At the PBEsol level, ScB2C2 in No. 127 shows an elastic constant C33 of 251.5 GPa, an elastic constant C44 of 65.25 GPa, a Poisson's ratio (Hill average) of 0.248, a longitudinal speed of sound in a polycrystal of 10.21 km/s, a transverse speed of sound in a polycrystal of 5.906 km/s and an elastic Debye temperature of 942.0 K.
According to PBEsol, SiSn in No. 156 has an elastic constant C33 of 125.3 GPa, an elastic constant C44 of 33.48 GPa, a Poisson's ratio (Hill average) of 0.243, a Vickers hardness (empirical estimate) of 5.759 GPa, a longitudinal speed of sound in a polycrystal of 4.980 km/s and a transverse speed of sound in a polycrystal of 2.900 km/s.
At the PBEsol level, SrGaSiH in No. 156 (+2.4% isotropic strain within the (0001) plane) shows an elastic constant C33 of 58.76 GPa, an elastic constant C44 of 42.98 GPa, an energy relative to the unstrained cell of 10.41 meV/atom, a mean in-plane stress, positive in tension of 3.785 GPa, a Poisson's ratio (Hill average) of 0.154 and a longitudinal speed of sound in a polycrystal of 4.968 km/s.
According to PBEsol, MgZnO2 in No. 160 (+1.5% isotropic strain within the (0001) plane) has an elastic constant C33 of 201.3 GPa, an elastic constant C44 of 39.29 GPa, an energy relative to the unstrained cell of 3.447 meV/atom, a mean in-plane stress, positive in tension of 3.685 GPa, a Poisson's ratio (Hill average) of 0.340 and a longitudinal speed of sound in a polycrystal of 6.552 km/s.
At the PBEsol level, NiAgCu2 in No. 139 shows an elastic constant C33 of 198.8 GPa, an elastic constant C44 of 83.15 GPa, a Drude plasma energy (mean over directions) of 5.858 eV, a Drude plasma energy (in the basal plane) of 5.608 eV, a Drude plasma energy (along c) of 6.327 eV and a resistivity times mean free path, ρλ (mean over directions) of 9.190 10⁻¹⁶ Ω m².
At the PBEsol level, Hf2TiC2N in P3m1 shows an elastic constant C33 of 507.9 GPa, an elastic constant C44 of 202.7 GPa, a Drude plasma energy (mean over directions) of 5.016 eV, a Drude plasma energy (in the basal plane) of 5.346 eV, a Drude plasma energy (along c) of 4.279 eV and a resistivity times mean free path, ρλ (mean over directions) of 14.16 10⁻¹⁶ Ω m².
According to r2SCAN, WMoC in I-4m2 has an elastic constant C33 of 526.3 GPa, an elastic constant C44 of 162.0 GPa, a Drude plasma energy (mean over directions) of 4.527 eV, a Drude plasma energy (in the basal plane) of 4.662 eV, a Drude plasma energy (along c) of 4.245 eV and a resistivity times mean free path, ρλ (mean over directions) of 12.53 10⁻¹⁶ Ω m².
According to PBEsol, rutile GeO2 has an elastic constant C33 of 534.7 GPa, an elastic constant C44 of 141.1 GPa, a Poisson's ratio (Hill average) of 0.260, a longitudinal speed of sound in a polycrystal of 8.114 km/s, a transverse speed of sound in a polycrystal of 4.625 km/s and an elastic Debye temperature of 724.2 K. In experiments on GeO2 (P42/mnm), the C33 is 599.4 GPa (single crystal, ultrasonics), the C44 is 161.5 GPa (single crystal, ultrasonics), the Poisson's ratio is 0.26 (tetragonal, isotropic average), the longitudinal speed of sound is 8.56 km/s (rutile, 293 K, Hill average of single-crystal elastic constants, ultrasonic pulse), the transverse speed of sound is 4.9 km/s (rutile, 298 K) and the Debye temperature is 870 K (tetragonal).